Compound	Space group	Case	Functional	Remark	Result	measured
Ni2GaSnAl	P2/m	-	r²SCAN	-	average volume per atom 15 Å³ per atom	-
SrAg2SnSe3S	P1	-	r2SCAN+rVV10	-	single-crystal elastic constant C44 14.0 GPa; single-crystal elastic constant C55 10.2 GPa; single-crystal elastic constant C66 18.7 GPa; single-crystal elastic constant C14 -0.1 GPa; single-crystal elastic constant C15 -0.4 GPa; single-crystal elastic constant C16 8.1 GPa	-
MgBeSe2	I-42d	Mg vacancy	r2SCAN with HSE06 band edges	further charges may be stable	ZPL of the conduction-band-to-defect transition (initial charge state -1) 1.86 eV; reorganization energy for electron capture by the q = -1 defect 0.47 eV; average phonon energy ⟨ħω⟩ for electron trapping at a defect of charge -1 44 meV; HR factor S, lower limit (e⁻ capture, charge state -1) 10.7; classical barrier for nonradiative electron capture in the -1 charge state 1.04 eV; peak photon energy emitted if electron capture by the -1 charge state is radiative 1.39 eV	-
Sr<sub>2</sub>IrPt<sub>3</sub>Al<sub>4</sub>	P-4m2, #115	-	PBEsol + spin-orbit coupling	-	TCR at 300 K 0.36 % per K; 77 K resistivity 4.9 uOhm cm; 300 K resistivity of a 8 nm line along the most conductive of the three axes 39 uOhm cm; current-weighted MFP at 300 K 7.1 nm; Drude relaxation time at 300 K 13 fs; electronic contribution to the thermal conductivity at 300 K (Wiedemann–Franz law) 26 W/mK	-
Cs<sub>3</sub>Cu<sub>2</sub>F<sub>7</sub>	I4/mmm, #139	-	r2SCAN+U	-	E above hull 46 meV per atom; volumetric mass density 5.28 g/cm3	-
AlGaSb<sub>2</sub>(110) covered by Co	-	-	r2SCAN with HSE06 band edges	this method failed a lab check: a barrier's change between two contacts on one III–V crystal; this method failed a lab check: a barrier's change between two nitrides or other such compounds on Si or Ge	Φ<sub>Bn</sub> 0.34 eV; Φ<sub>Bp</sub> 0.51 eV	-
phi-AgIn<sub>2</sub>	I4/mcm, #140	-	PBEsol	-	average volume per atom 22 Å³ per atom	volume 22.17 Å³/atom (diffraction)
Tb<sub>3</sub>Fe<sub>5</sub>O<sub>12</sub>	Ia-3d, #230	-	revPBE+D3	-	average volume per atom 12 Å³ per atom	volume 12.02 Å³/atom (diffraction)
NpB4	P4/mbm	-	r²SCAN	-	average volume per atom 10 Å³ per atom	-
Co<sub>2</sub>Pt<sub>2</sub>Ni<sub>3</sub>	C2/m, #12	+2.4% axial strain along [010] at fixed cross-section	PBEsol+DMFT	-	max. long-lived d moment (PM state) 1.292 μB; largest equal-time local magnetic moment of any d shell 1.790 μB; quasiparticle mass enhancement 1/Z 2.593	-
Li<sub>2</sub>ZnGeO<sub>4</sub>	Pmn2<sub>1</sub>, #31	-	r²SCAN	-	size of the Zn NMR quadrupolar coupling C<sub>Q</sub> 6.62 MHz; maximum zinc nuclear quadrupole resonance (NQR) frequency 1.82 MHz; germanium electric field gradient (V<sub>zz</sub>) 0.55 ×10²¹ V/m²; asymmetry parameter η of the Ge EFG tensor 0.32; size of the Ge NMR quadrupolar coupling C<sub>Q</sub> 2.62 MHz; maximum germanium nuclear quadrupole resonance (NQR) frequency 0.433 MHz	-
(20-1)-oriented Nb<sub>2</sub>Se surface	C2/m, #12	terminated by Se over Nb and Nb	r²SCAN	-	isotropic surface stress f (tensile positive) 0.3 N/m	-
Ce<sub>2</sub>CrN<sub>3</sub>	Immm, #71	-	r²SCAN	-	average QTAIM atomic volume of Ce 16.6 Å³; average QTAIM atomic volume of Cr 11.6 Å³; average QTAIM atomic volume of N 12.4 Å³	-
Ca<sub>2</sub>Pt<sub>3</sub>AlGe<sub>4</sub>	P-4m2, #115	-	r²SCAN	-	average Bader charge of Ca 1.44 e; average Bader charge of Pt -1.31 e; average Bader charge of Al 1.68 e; average Bader charge of Ge -0.16 e	-
cascandite (CaScSi<sub>3</sub>O<sub>8</sub>(OH))	-	-	r²SCAN	-	energy separation ΔE to the next valence band 0.02 eV	-
monoclinic AgMnF4·4H2O	P2_1/m	-	r2SCAN+U+rVV10	-	E above hull 7 meV per atom; volumetric mass density 3.06 g/cm3	-
Na<sub>2</sub>MgGeS<sub>4</sub>	I-4, #82	-	r2SCAN + spin-orbit coupling	-	valence-band spin splitting 0.00 meV; spin splitting Δ<sub>CB</sub> 0.00 meV	-
SrPuN<sub>2</sub>	P6<sub>3</sub>/mmc, #194	-	r²SCAN	-	strontium electric field gradient (V<sub>zz</sub>) -9.26 ×10²¹ V/m²; asymmetry parameter η of the Sr EFG tensor 0.00; size of the Sr NMR quadrupolar coupling C<sub>Q</sub> 68.3 MHz; maximum strontium nuclear quadrupole resonance (NQR) frequency 11.4 MHz; nitrogen electric field gradient (V<sub>zz</sub>) 1.27 ×10²¹ V/m²; asymmetry parameter η of the N EFG tensor 0.00	-
Y3RhAu2In3	P-62m	-	PBEsol + spin-orbit coupling	-	TCR at 300 K 0.34 % per K; 77 K resistivity 12 uOhm cm; 300 K resistivity of a 8 nm line along the most conductive of the three axes 38 uOhm cm; current-weighted MFP at 300 K 4.4 nm; Drude relaxation time at 300 K 7.5 fs; electronic contribution to the thermal conductivity at 300 K (Wiedemann–Franz law) 13 W/mK	-
PdCu6Zn	P4/mmm	-	MACE-MPA-0 (machine-learned potential)	-	wavenumber of the lowest-lying optical phonon at the Brillouin zone centre (negative if imaginary) 95.35 1/cm	-
MgAl<sub>2</sub>GeN<sub>4</sub>	Pmn2<sub>1</sub>, #31	-	r²SCAN	-	bulk modulus B<sub>0</sub> 187 GPa	-
Zr<sub>3</sub>RhCu<sub>2</sub>Al<sub>3</sub>	P-62m, #189	-	r²SCAN	-	minimum Cu–Al interatomic distance 2.52 Å; minimum Rh–Al interatomic distance 2.59 Å; minimum Zr–Rh interatomic distance 2.74 Å	-
Ca5Cu	P4/mmm	-	r²SCAN	-	computed bandgap energy 0.0 eV	-
Sr<sub>2</sub>IrZn	Cm, #8	-	AM05	-	N(E) within ~0.4 eV of E<sub>F</sub> 0.584 states/eV per atom	-